Computed values

[r²SCAN] (110) TiFeOsSi surface (space group #216), spin-restricted: work function Φ = 4.49 eV
[LDA] (001) Sc2AlN3 surface (space group #139), 19.5-Å-thick slab: work function Φ = 3.46 eV
[GGA-PBE] (10-10) HfTa2C3 surface (space group #164), 8.3-Å-thick slab: work function Φ = 4.52 eV
[GGA-PBE] (001) TaW surface (space group #129): work function Φ = 4.06 eV
[rev-vdW-DF2] C (space group #166), sheet, 3L (remark: doubtful): work function Φ = 4.44 eV; vs lab value: C (graphene monolayer, P63/mmc): work function 4.4 eV (monolayer, UPS)
[r2SCAN+rVV10] (112) Pt5GaP surface (space group #123): work function Φ = 5.39 eV
[r²SCAN] (112) Hf2PdH2 surface (space group #139): work function Φ = 3.33 eV
[rVV10] ScS, (110) film, with a thickness of about 9 Å: work function Φ = 3.37 eV